Calculated properties

Calculations on BaMoTeO5F2 [P21/c] with r2SCAN yield a bulk modulus of 40 GPa.

With PBEsol, we obtain for rocksalt zirconium mononitride a bulk modulus of 270 GPa. When it is measured, the bulk modulus is 249 GPa (cubic rocksalt).

Calculations on La2PdPtSb2 [P3m1] with r²SCAN+rVV10 yield a bulk modulus of 92 GPa.

With r²SCAN+rVV10, we obtain for La6IrTe2 [P-62m] a bulk modulus of 52 GPa.

With r2SCAN, we obtain for LaNi2P2 [P4/nmm] a bulk modulus of 137 GPa.

With r2SCAN, we obtain for SrCa2Al2Ge2 [Immm] a bulk modulus of 49 GPa.

Calculations on monoclinic Cu2SiS3 with r2SCAN yield a bulk modulus of 87 GPa.

With r2SCAN, we obtain for Sc4Rh5Al [P4/mmm] a bulk modulus of 161 GPa.

Calculations on Zn4Se2STe [I-42m] with Stillinger-Weber (force field) yield a bulk modulus of 76 GPa.

Calculations on MgNiP2O7 [P21/c] with r²SCAN+U yield a bulk modulus of 127 GPa.

With r2SCAN, we obtain for LaMg4Ga2 [Cmmm] a bulk modulus of 52 GPa.

With r2SCAN, we obtain for Ti5AlSb3 [Pnma] a bulk modulus of 104 GPa.

With r²SCAN+rVV10, we obtain for PbSn9O20 [P2/m] a bulk modulus of 206 GPa.

With r2SCAN, we obtain for zircon-type LuPO4 [I41/amd] a bulk modulus of 162 GPa. In the lab, it shows a bulk modulus of 184 GPa (powder, high-pressure X-ray diffraction).

Calculations on TmPtGa [Pnma] with r2SCAN yield a bulk modulus of 130 GPa.

With r²SCAN+rVV10, we obtain for Cs2LiVS4 [Fddd] a bulk modulus of 18 GPa.

Calculations on α-Fe2O3 [R-3c] with revPBE yield a bulk modulus of 163 GPa. Experimentally, it has a bulk modulus of 202.7 GPa (hematite, polycrystal, 298 K, isothermal, ultrasonic interferometry).

Calculations on Ca2HfTiP4 [P2/m] with r2SCAN yield a bulk modulus of 88 GPa.

With r2SCAN, we obtain for SrCa(CO3)2 [C2/c] a bulk modulus of 72 GPa.

Calculations on Zr2Ni3Rh3 [Pmmm] with r2SCAN yield a bulk modulus of 202 GPa.

Calculations on pyrophanite (manganese(II) titanate) with r²SCAN+U yield a bulk modulus of 176 GPa. In the lab, it shows a bulk modulus of 170 GPa.

Calculations on HfFeZn2Ag2 [P-4m2] ((2+2) SL) with SevenNet-0 (machine-learned potential) yield a bulk modulus of 126 GPa.

Calculations on Ni2Rh2AsP [P4mm] with r2SCAN yield a bulk modulus of 219 GPa.

With r2SCAN, we obtain for NdAlH6 [R-3m] a bulk modulus of 74 GPa.

Calculations on Sb2SeS2 [Pnma] with r²SCAN+rVV10 yield a bulk modulus of 25 GPa.

Calculations on LiCo11Ga24 [I4/mmm] with r2SCAN yield a bulk modulus of 125 GPa.

With r2SCAN, we obtain for Pd3Pb [Pm-3m] a bulk modulus of 146 GPa.

Calculations on V5O12 [P21/c] with r²SCAN+U yield a bulk modulus of 48 GPa.

With r2SCAN, we obtain for La4PtAu3 [Pmm2] a bulk modulus of 74 GPa.

With r2SCAN, we obtain for YPt4In6 [I-42m] a bulk modulus of 110 GPa.

With PBEsol, we obtain for ZrVCu2Ge4 [P4mm] a bulk modulus of 138 GPa.

With PBEsol, we obtain for CoPdGe2Si2 [R-3m] a bulk modulus of 141 GPa.